r2SCAN meta-GGA gives BeAm2Si2O7 (P-421m) a ΔE_hull of 38 meV atom⁻¹, a cohesive energy of 6.17 eV/atom, a D_calc of 7.26 g cm⁻³ and a formation energy per atom including spin-orbit coupling of -2.999 eV/atom. r2SCAN+rVV10 gives Cs2ZnTiSe4 (Fddd) a ΔE_hull of 0.0 meV atom⁻¹, a cohesive energy of 3.74 eV/atom and a D_calc of 4.33 g cm⁻³. r2SCAN+rVV10 gives GaI (I4/mmm) a ΔE_hull of 125 meV atom⁻¹, a cohesive energy of 2.49 eV/atom, a D_calc of 4.74 g cm⁻³ and a formation energy per atom including spin-orbit coupling of -0.237 eV/atom. r2SCAN meta-GGA gives BaP4O11 (P21/c) a ΔE_hull of 14 meV atom⁻¹, a cohesive energy of 5.39 eV/atom and a D_calc of 2.58 g cm⁻³. r2SCAN meta-GGA predicts that ThCo3 (R-3m) has a ΔE_hull of 54 meV atom⁻¹, a cohesive energy of 5.07 eV/atom, a D_calc of 11.23 g cm⁻³ and a formation energy per atom including spin-orbit coupling of -0.057 eV/atom. r2SCAN+rVV10 predicts that C7H14Cl2O3 (Pmn21) has a ΔE_hull of 187 meV atom⁻¹, a cohesive energy of 4.15 eV/atom and a D_calc of 1.45 g cm⁻³. r2SCAN meta-GGA predicts that K2RuCl4F2 (C2/m) has a ΔE_hull of 15 meV atom⁻¹, a cohesive energy of 3.50 eV/atom and a D_calc of 2.95 g cm⁻³. r2SCAN+rVV10 gives CdIn2Se4 (P-42m) a ΔE_hull of 0.0 meV atom⁻¹, a cohesive energy of 3.20 eV/atom and a D_calc of 5.46 g cm⁻³. When it is measured, the density is 5.54 g/cm³ (direct experimental density, not x-ray). r2SCAN+rVV10 predicts that NaTlBeCl4 (P21/m) has a ΔE_hull of 7 meV atom⁻¹, a cohesive energy of 3.52 eV/atom, a D_calc of 3.78 g cm⁻³ and a formation energy per atom including spin-orbit coupling of -1.690 eV/atom. r2SCAN+rVV10 gives C5H3ClN6Pd (C2/c) a ΔE_hull of 294 meV atom⁻¹, a cohesive energy of 4.94 eV/atom and a D_calc of 2.63 g cm⁻³. r2SCAN meta-GGA gives LuPO4 (I41/a) a ΔE_hull of 78 meV atom⁻¹, a cohesive energy of 6.36 eV/atom and a D_calc of 7.18 g cm⁻³. Measurements on LuPO4 (I41/amd) find a density of 6.53 g/cm³. r2SCAN+rVV10 predicts that C13H18N2O4 (P-1) has a ΔE_hull of 209 meV atom⁻¹, a cohesive energy of 4.67 eV/atom and a D_calc of 1.42 g cm⁻³. r2SCAN+rVV10 gives AlTeS3 (P21/c) a ΔE_hull of 67 meV atom⁻¹, a cohesive energy of 3.66 eV/atom, a D_calc of 3.33 g cm⁻³ and a formation energy per atom including spin-orbit coupling of -0.559 eV/atom. r2SCAN meta-GGA gives RbPuV2O8 (C2/m) a ΔE_hull of 31 meV atom⁻¹, a cohesive energy of 5.67 eV/atom and a D_calc of 4.20 g cm⁻³. r2SCAN+U+rVV10 gives Cs2CuMnI6 (I4/mmm) a ΔE_hull of 44 meV atom⁻¹, a D_calc of 5.05 g cm⁻³ and a formation energy per atom including spin-orbit coupling of -0.992 eV/atom. r2SCAN+rVV10 gives C10H12Cl4CoN2 (P-1) a ΔE_hull of 171 meV atom⁻¹, a cohesive energy of 4.59 eV/atom and a D_calc of 1.70 g cm⁻³. r2SCAN+rVV10 predicts that C6H15Cl3N3Sc (P21/m) has a ΔE_hull of 160 meV atom⁻¹, a cohesive energy of 4.19 eV/atom and a D_calc of 1.52 g cm⁻³. r2SCAN meta-GGA predicts that Ca3CoN3 (Cmcm) has a ΔE_hull of 23 meV atom⁻¹, a cohesive energy of 4.45 eV/atom and a D_calc of 3.50 g cm⁻³. r2SCAN meta-GGA gives Sr2CaTeO6 (R-3) a ΔE_hull of 7 meV atom⁻¹, a cohesive energy of 5.11 eV/atom, a D_calc of 5.22 g cm⁻³ and a formation energy per atom including spin-orbit coupling of -2.603 eV/atom. r2SCAN+rVV10 gives PuBr3F (P1) a ΔE_hull of 118 meV atom⁻¹, a cohesive energy of 3.87 eV/atom, a D_calc of 5.42 g cm⁻³ and a formation energy per atom including spin-orbit coupling of -2.080 eV/atom. r2SCAN+rVV10 gives 12R-PbI2 a ΔE_hull of 0.0 meV atom⁻¹, a cohesive energy of 2.73 eV/atom, a D_calc of 6.01 g cm⁻³ and a formation energy per atom including spin-orbit coupling of -0.644 eV/atom. As measured, PbI2 (P-3m1) has a cohesive energy of 1.97 eV per atom and a formation enthalpy of -175.5 kJ/mol (standard enthalpy quoted from a thermochemical table). As measured, PbI2 (hexagonal (brucite type), P-3m1) has a density of 6.16 g/cm³. r2SCAN meta-GGA gives ZnScAlO4 (Imma) a ΔE_hull of 72 meV atom⁻¹, a cohesive energy of 5.91 eV/atom and a D_calc of 4.49 g cm⁻³. r2SCAN+rVV10 predicts that TlLuGeS3 (P21/m) has a ΔE_hull of 33 meV atom⁻¹, a cohesive energy of 4.57 eV/atom, a D_calc of 5.98 g cm⁻³ and a formation energy per atom including spin-orbit coupling of -1.171 eV/atom. r2SCAN+rVV10 predicts that Cs2ZrP2 (Ibam) has a ΔE_hull of 15 meV atom⁻¹, a cohesive energy of 3.81 eV/atom and a D_calc of 3.74 g cm⁻³. r2SCAN meta-GGA predicts that Ca2MnN3 (P-1) has a ΔE_hull of 0.0 meV atom⁻¹, a cohesive energy of 4.61 eV/atom and a D_calc of 3.66 g cm⁻³. r2SCAN+rVV10 gives CsBiCuCl5 (C2/c) a ΔE_hull of 61 meV atom⁻¹, a cohesive energy of 3.11 eV/atom, a D_calc of 3.92 g cm⁻³ and a formation energy per atom including spin-orbit coupling of -1.307 eV/atom. r2SCAN+rVV10 predicts that Ag2CdCl4 (I-42m) has a ΔE_hull of 101 meV atom⁻¹, a cohesive energy of 2.74 eV/atom and a D_calc of 4.27 g cm⁻³. r2SCAN meta-GGA predicts that wurtz-stannite Cu2CdSiS4 has a ΔE_hull of 0.0 meV atom⁻¹, a cohesive energy of 3.81 eV/atom and a D_calc of 4.30 g cm⁻³. Experimentally, Cu2CdSiS4 (Pmn21) has a density of 4.258 g/cm³ (wurtz-stannite, 300 K, X-ray). r2SCAN+U+rVV10 gives Fe2ScCl8 (Cm) a ΔE_hull of 107 meV atom⁻¹ and a D_calc of 2.56 g cm⁻³. r2SCAN meta-GGA predicts that Ba2PoO5 (C2/c) has a ΔE_hull of 7 meV atom⁻¹, a cohesive energy of 4.58 eV/atom, a D_calc of 6.86 g cm⁻³ and a formation energy per atom including spin-orbit coupling of -1.934 eV/atom. r2SCAN+rVV10 predicts that Na2CeBr6 (P-31c) has a ΔE_hull of 1 meV atom⁻¹, a cohesive energy of 3.50 eV/atom and a D_calc of 3.87 g cm⁻³. r2SCAN+U+rVV10 gives Cs2HgWCl6 (R-3m) a ΔE_hull of 110 meV atom⁻¹ and a D_calc of 3.98 g cm⁻³.